DFT results

With self-consistent phonons (a learned potential corrected by r2SCAN, on DFT's structure as the potential relaxed it when warm), we obtain for orthorhombic K3NO4 (space group Pnma, orthorhombic) a vibrational free energy at 300 K by SCPH in a potential corrected to r2SCAN of 30.5 meV per atom, a volume at 300 K by SCPH in a potential corrected to r2SCAN of 15.70 Å³ per atom and an anharmonicity σ at 300 K by SCPH in a potential corrected to r2SCAN of 0.258. As measured, it has a volume of 15.38 Å³/atom (diffraction).